compound & space group & system & theory & static dielectric constant & measured \\
\hline
Ba2HfTiO6 & Fm-3m & - & DFT (PBEsol) & 85 & BaHf0.5Ti0.5O3 (alloy, amorphous): static permittivity = 18 (film, at 100 kHz, as deposited at 400 C, approximate, capacitance-voltage) \\
AlN (aluminum nitride) & No. 216 & lattice parameters set to GaN values & DFT (PBEsol) & 9 & AlN (F-43m): static permittivity = 8.07 (film, from the ellipsometric dielectric function) \\
Ca$_2$P$_2$O$_7$ (calcium pyrophosphate) & No. 12 & - & DFT (r2SCAN) & 7 & Ca2P2O7 (α, P21/c): static permittivity = 7.8 (ceramic, microwave frequency) \\
CN & Pnnm & - & DFT (r2SCAN) & 6 & - \\
ScInN2 & R-3m & - & DFT (PBEsol) & 42 & - \\
Ga$_5$AlN$_6$ & No. 157 & -0.75% equibiaxial strain in (0001) & DFT (PBE) & 10 & - \\
ZrTiO$_4$ (zirconium titanate) & No. 26 & - & DFT (PBEsol) & 17 & ZrTiO4 (disordered (high-temperature form), Pbcn): static permittivity = 43.8 (ceramic, at 8.2 GHz, 96% dense, quenched, cation-disordered) \\
cubic zirconia & No. 225 & - & DFT (PBEsol) & 41 & static permittivity = 29.3 (cubic) \\
anatase TiO2 & I41/amd & at 4 GPa & DFT (PBEsol) & 44 & TiO2 (anatase, I41/amd) at ambient pressure: static permittivity = 31 (average over directions) \\